| compound | space group | system | method | remark | volume [Å³ per atom] | expt. |
|---|---|---|---|---|---|---|
| AgBi6S9 | C2/m | - | r2SCAN+rVV10 | - | 25.1 | volume = 25.48 Å³/atom (diffraction) |
| InWO4Cl | C2/m | - | r2SCAN meta-GGA | - | 19.3 | - |
| Ba3Ga2O6 | I4/mmm | - | r2SCAN meta-GGA | - | 15.5 | - |
| stannite CZGS | I-42m | (001) biaxial strain, ε = -1% | r2SCAN meta-GGA | - | 18.4 | - |
| La4RhSn8 | Pmm2 | - | r2SCAN meta-GGA | - | 28.5 | - |
| niobium digermanide | I4/mmm | - | r2SCAN meta-GGA | - | 16.3 | - |
| C6H12CuN2O8 | Fdd2 | - | r2SCAN+rVV10 | - | 8.5 | volume = 8.80 Å³/atom (100 K, diffraction) |
| Ta4C3Si | Pmm2 | - | SevenNet-l3i5 (machine-learned potential) | doubtful: it relaxed to a cell whose proportions differ from the given one's by over 8% | 13.1 | - |